Computed values

rhombohedral BMg2Ni3 (R-3m) (on the lattice of Mg2Ni3P) was studied in PBEsol, where its density of electronic states g(E) within roughly 0.2 eV on either side of the Fermi level equals 0.533 states/eV per atom, its Drude ħω_p (rms average over x, y and z) equals 3.638 eV, its intraband plasma frequency ωp (E ∥ ab) equals 2.868 eV, its bare c-axis plasma frequency ωp,c equals 4.822 eV, its product of resistivity and electron mean free path, averaged over directions equals 14.04 10⁻¹⁶ Ω m² and its resistivity–mean free path product in the basal plane equals 21.00 10⁻¹⁶ Ω m².
triclinic Br2Te2Th (P-1) was studied in rev-vdW-DF2, where its ρ_calc equals 5.95 g/cm3.
Within r2SCAN, LiCoO2 (P-1) is found to have a maximum local moment m_max of 2.64 Bohr magnetons, a magnetization of 0.29 T and a magnetic energy difference ΔE = E_other − EFM (lowest-energy other order) of 9 meV per magnetic atom.
Within r2SCAN, monoclinic LiO6Ti2V2 (C2) is found to have a ρ_calc of 4.67 g/cm3, an energy above the convex hull of competing phases of 18 meV per atom, a cohesive energy Ec of 6.20 eV/atom and a density of states at the Fermi energy of 0.04 per eV per atom.
Within HSE06, monoclinic CsF2Li (C2/c) is found to have a calculated smallest valence-to-conduction band separation at the same k-point of 8.43 eV, a ρ_calc of 4.06 g/cm3 and an energy above the convex hull of competing phases of -12 meV per atom.
Within HSE06, orthorhombic NiSeSi (Pca21) is found to have a calculated smallest valence-to-conduction band separation at the same k-point of 0.85 eV.
Li4HgP2 (Pmn21) was studied in r2SCAN, where its ρ_calc equals 4.42 g/cm3, its energy above the convex hull of competing phases equals 28 meV per atom and its cohesive energy Ec equals 2.54 eV/atom.
rhombohedral LuS2Tl (R-3m) was studied in r2SCAN, where its calculated Eg equals 1.46 eV.
Within PBEsol, cubic BeSe4Zn3 (P-43m) is found to have an average volume per atom of 20.8 Å³/atom.
orthorhombic AlBa2CuS4 (Fddd) was studied in PBE, where its ρ_calc equals 4.11 g/cm3, its energy above the convex hull of competing phases equals 42 meV per atom and its cohesive energy Ec equals 4.33 eV/atom.
Within HSE06, PI4Br (P-43m) is found to have a calculated Eg of 1.89 eV.
tetragonal Ca2H5NiRh (P4/mmm) was studied in PBEsol, where its heat of formation equals -0.56 eV/atom.
trigonal GeSbTe (P-3m1) was studied in r2SCAN+rVV10, where its average volume per atom equals 29.1 Å³/atom.
monoclinic Nb4Sb2TaTe2 (Cm) was studied in r2SCAN+rVV10, where its calculated Eg equals 0.00 eV.
Within PBEsol, spinel zinc aluminum sulfide is found to have an average volume per atom of 17.7 Å³/atom. In the lab, ZnAl2S4 (Fd-3m) shows a volume of 17.88 Å³/atom (diffraction).
rhombohedral elemental antimony (-0.5% uniaxial strain along [1-100]) was studied in PBE+D3(BJ), where its average volume per atom equals 29.7 Å³/atom. Experimentally, unstrained Sb (R-3m) has a volume of 30.14 Å³/atom (diffraction).
cubic perovskite BZO was studied in HSE06, where its calculated Eg equals 4.71 eV. Experiment gives it a band gap of 4.93 eV (powder, diffuse reflectance).
Within WC, CsMgF3 (Pm-3m) is found to have an average volume per atom of 14.7 Å³/atom.
Within r2SCAN+rVV10, Ca2GeS4 (Pnma) is found to have a calculated Kane parameter Ep for the transition across the lowest direct bandgap of 0.05 eV.
Within vdW-DF3-opt2, orthorhombic Au2KNaTe2 (Ibam) is found to have a ρ_calc of 6.01 g/cm3 and an energy above the convex hull of competing phases of 53 meV per atom.
Within r2SCAN+rVV10, cubic RuSe2 (ruthenium diselenide) (Pa-3) is found to have a magnetic moment of 0.00 μB per atom.
Within r2SCAN+rVV10, orthorhombic Al3N2P (Imm2) is found to have a calculated Eg of 0.00 eV.
anatase titania (I41/amd) was studied in the Bethe-Salpeter equation (on r2SCAN's bands), where its BSE binding energy of the lowest singlet exciton equals 0.268 eV, its splitting between the lowest singlet and the lowest bright exciton equals 0.000 meV, its total oscillator strength of the first bright excitonic transition equals 3.15 per nm³, its oscillator strength of the first bright exciton along its strongest polarization direction equals 4.7 per nm³ and its energy of the lowest singlet exciton relative to the lowest triplet equals 14.0 meV. In the lab, TiO2 (I41/amd) shows an exciton binding of 0.18 eV (for the direct exciton, relative to the direct gap, at 20 K, by photoemission and ellipsometry, on an n-doped single crystal).
Within r2SCAN, cubic InSn7 (P-43m) is found to have a magnetic moment of 0.00 μB per atom.
Within r2SCAN+rVV10, rhombohedral N3NbYZr (R3m) is found to have a ρ_calc of 7.13 g/cm3, a cohesive energy Ec of 6.96 eV/atom and a density of states at the Fermi energy of 0.252 per eV per atom.
TlCoMn3O8 (R-3m) was studied in r2SCAN+rVV10, where its ρ_calc equals 5.07 g/cm3, its energy above the convex hull of competing phases equals 26 meV per atom and its cohesive energy Ec equals 4.90 eV/atom.
An atomically thin sheet of Bi2SeTe2 (two layers, turned 180°, Te over Te) was studied in PBE+D3(BJ), where its interlayer binding energy Eb of the two sheets equals 0.404 J m⁻².
Within r2SCAN, tetragonal As2CaPd2 (P4/mmm) is found to have a heat of formation of -0.77 eV/atom.
Within PBEsol, orthorhombic Ge2RuTh (Pnma) is found to have a calculated Eg of 0.00 eV.
tetragonal PRu2SiTh (001) (P4/mmm) was studied in the study of adsorption in BEEF-vdW (on RPBE's structures), where its BEEF-vdW error estimate for E_ads(N) equals 0.23 eV.
Within r2SCAN, tetragonal Mo2Ti (I4/mmm) (on the lattice of WMo2) is found to have a lowest zone-center optical phonon frequency (negative if imaginary) of 220.5 cm^-1.
P substituting for O (site 2 of 4) in Y2TaNbO8 (C2) (6.25% P) was studied in LAK, where its total spin magnetic moment of the cell equals 1 Bohr magnetons and its maximum local spin moment equals 0.345 Bohr magnetons.